Task: estimate the PBEsol result for Y4SeTe5 (C2/m, No. 12) (remark: without LO-TO splitting).
Answer: highest Γ-point phonon frequency 200 cm^-1

Q: What does r2SCAN give for the bismuth molybdenum oxide Bi14Mo5O36 (C2, No. 5) (remark: without LO-TO splitting)?
A: The highest Γ-point phonon frequency is 899 cm^-1.

Q: What does PET-MAD-S 1.6 (machine-learned potential) give for V2GeSi3 (Amm2) (remark: without LO-TO splitting)?
A: The highest Γ-point phonon frequency is 384 cm^-1.

Q: What does r2SCAN give for Ba2HoRuO6 (Fm-3m) (remark: without LO-TO splitting)?
A: The highest Γ-point phonon frequency is 776 cm^-1.

Task: estimate the r2SCAN result for SrNb(PO4)2 (C2/m) (remark: has imaginary modes; without LO-TO splitting).
Answer: highest Γ-point phonon frequency 1196 cm^-1

Q: What does PET-OMat-S (machine-learned potential) give for the tantalum germanide Ta7Ge (I4/mmm, No. 139) (remark: without LO-TO splitting)?
A: The highest Γ-point phonon frequency is 174 cm^-1.

Q: What does r2SCAN give for Ba2VS3F2 (Pnma) (remark: without LO-TO splitting)?
A: The highest Γ-point phonon frequency is 526 cm^-1.

Task: estimate the SevenNet-0 (machine-learned potential) result for the zirconium nickel silicide ZrNi2Si2 (I4/mmm, No. 139) (at 10 GPa) (remark: without LO-TO splitting).
Answer: highest Γ-point phonon frequency 536 cm^-1

Task: estimate the HSE06 result for Nb4Cu3 (P6/mmm) (remark: without LO-TO splitting).
Answer: highest Γ-point phonon frequency 282 cm^-1

Task: estimate the r2SCAN result for CdNpO4 (Cmmm) (remark: without LO-TO splitting).
Answer: highest Γ-point phonon frequency 710 cm^-1

Task: estimate the PET-OMAD-S (machine-learned potential) result for the magnesium tin selenide Mg4SnSe5 (Immm, No. 71) (remark: without LO-TO splitting).
Answer: highest Γ-point phonon frequency 262 cm^-1

Q: What does HSE06 give for the tungsten germanide WGe (P4/nmm, No. 129) (remark: without LO-TO splitting)?
A: The highest Γ-point phonon frequency is 238 cm^-1.

Task: estimate the r²SCAN+rVV10 result for CrMo2Se4S2 (Pc, No. 7) (remark: without LO-TO splitting).
Answer: highest Γ-point phonon frequency 410 cm^-1

Experimentally, Si (P63/mmc) has a highest zone-centre phonon of 516 cm⁻¹ (4-layer polytype, powder, Raman at room temperature).
Task: estimate the LDA result for hexagonal diamond Si (P63/mmc) (remark: without LO-TO splitting).
Answer: highest Γ-point phonon frequency 508 cm^-1

Q: What does HSE06 give for the barium gallium oxide Ba3Ga2O6 (I4/mmm, No. 139) (at the lattice parameters of Sr3Ga2O6) (remark: without LO-TO splitting)?
A: The highest Γ-point phonon frequency is 701 cm^-1.

Q: What does LDA give for Ag2CdGeTe4 (I-42m, No. 121) (remark: without LO-TO splitting)?
A: The highest Γ-point phonon frequency is 226 cm^-1.

Task: estimate the PBEsol result for intermetallic Ti5WAu2 (P-4m2, No. 115) (remark: without LO-TO splitting).
Answer: highest Γ-point phonon frequency 338 cm^-1

Task: estimate the PBEsol result for Ba2N2Br (C2/c, No. 15) (remark: without LO-TO splitting).
Answer: highest Γ-point phonon frequency 1311 cm^-1

Q: What does PET-MAD-S 1.6 (machine-learned potential) give for IrPTe (P2_1/c, No. 14) (remark: without LO-TO splitting)?
A: The highest Γ-point phonon frequency is 403 cm^-1.

Q: What does r2SCAN give for intermetallic MnRh2Al3 (P4/mmm, No. 123) (biaxially strained by +2% in the (110) plane) (remark: without LO-TO splitting)?
A: The highest Γ-point phonon frequency is 382 cm^-1.

Task: estimate the WC result for HgInSbSe (R3m, No. 160) (remark: without LO-TO splitting).
Answer: highest Γ-point phonon frequency 192 cm^-1

Q: What does PBEsol give for the tantalum silicide TaSi (P2_13, No. 198) (remark: without LO-TO splitting)?
A: The highest Γ-point phonon frequency is 425 cm^-1.

Task: estimate the r2SCAN result for the rubidium potassium gold arsenide RbK4AuAs2 (R-3m, No. 166) (remark: without LO-TO splitting).
Answer: highest Γ-point phonon frequency 192 cm^-1

Task: estimate the CHGNet 0.3.0 (machine-learned potential) result for the calcium tin niobium oxide Ca3SnNb2O9 (P-3m1, No. 164) (remark: without LO-TO splitting).
Answer: highest Γ-point phonon frequency 855 cm^-1

Q: What does HSE06 give for intermetallic ZrCu2Cd (Fm-3m, No. 225) (remark: without LO-TO splitting)?
A: The highest Γ-point phonon frequency is 201 cm^-1.

Task: estimate the r2SCAN result for the lanthanum zinc platinum oxide La2ZnPtO6 (P2_1/c, No. 14) (remark: without LO-TO splitting).
Answer: highest Γ-point phonon frequency 638 cm^-1

Q: What does r²SCAN+rVV10 give for Ba4SeS3 (P2/m, No. 10) (remark: without LO-TO splitting)?
A: The highest Γ-point phonon frequency is 242 cm^-1.

Task: estimate the r2SCAN result for Ca3Nb4O12F2 (R-3m, No. 166) (remark: has imaginary modes; without LO-TO splitting).
Answer: highest Γ-point phonon frequency 880 cm^-1

Q: What does r2SCAN give for the francium magnesium zinc iodide Fr2MgZnI6 (P-3m1, No. 164) (remark: without LO-TO splitting)?
A: The highest Γ-point phonon frequency is 226 cm^-1.

Task: estimate the r²SCAN+U result for olivine LiNiAsO4 (remark: without LO-TO splitting).
Answer: highest Γ-point phonon frequency 885 cm^-1

Q: What does LDA give for the potassium cadmium oxide K6Cd3O (C2/m, No. 12) (remark: without LO-TO splitting)?
A: The highest Γ-point phonon frequency is 299 cm^-1.

Q: What does r2SCAN give for the barium calcium zinc fluoride BaCaZnF6 (Imma, No. 74) (remark: without LO-TO splitting)?
A: The highest Γ-point phonon frequency is 492 cm^-1.